DFT results

Within HSE06+D3, NiInCl3 (space group Pm-3m) is found to have a theoretical least direct gap of 2.14 eV and a density of 4.21 g/cm³.

clausthalite (lead selenide) was studied in WC, where its volume equals 28.3 Å³ per atom. As measured, it has a volume of 28.67 Å³/atom (298 K, diffraction).

Within DFT-r2SCAN, orthorhombic intermetallic ScPdBe (space group Pnma) is found to have a density of 5.89 g/cm³, a cohesive energy of 4.59 eV/atom and a states at Fermi level of 0.49 per eV per atom.

Within DFT-HSE06, B1 calcium oxide (+2.4% (001) biaxial strain) is found to have a theoretical band gap of 5.09 eV. Measurements on unstrained CaO (Fm-3m) find a band gap of 7.0 eV.

Within DFT-PBEsol, tetragonal intermetallic RhAgCu₂ (space group P4/mmm) (fixed NiAgCu₂ cell) (remark: doubtful: the k-mesh, or the interpolation on it, may be too coarse) is found to have a resistivity from phonons at 300 K (in the basal plane) of 7.838 μΩ cm, a resistivity from phonons at 300 K (along c) of 9.938 μΩ cm, an electron-phonon coupling constant λ of 0.326 and an electrons' mean free path at 300 K of 12.02 nm.

Within PET-OMAD, quasi-harmonic to first order (on a structure that the potential relaxed and DFT didn't), RbCuO (space group Cmcm) is found to have a mean linear thermal expansion at 300 K by a learned potential of 17.0 10⁻⁶/K, a thermal expansion along a at 300 K by a learned potential of 24.6 10⁻⁶/K, a thermal expansion along b at 300 K by a learned potential of -11.6 10⁻⁶/K and a thermal expansion along c at 300 K by a learned potential of 38.0 10⁻⁶/K.

Within DFT-r2SCAN, γ-manganese oxyhydroxide is found to have a shear modulus of 70 GPa and a Young's modulus of 173 GPa.

Within DFT-PBEsol, the point defect Sn(Nb) in trigonal Ta₂NbC₃ (tantalum niobium carbide) (space group P3̄m1) (1-in-4 replacement) is found to have a density of states within about 0.4 eV of the Fermi level of 0.335 states/eV per atom.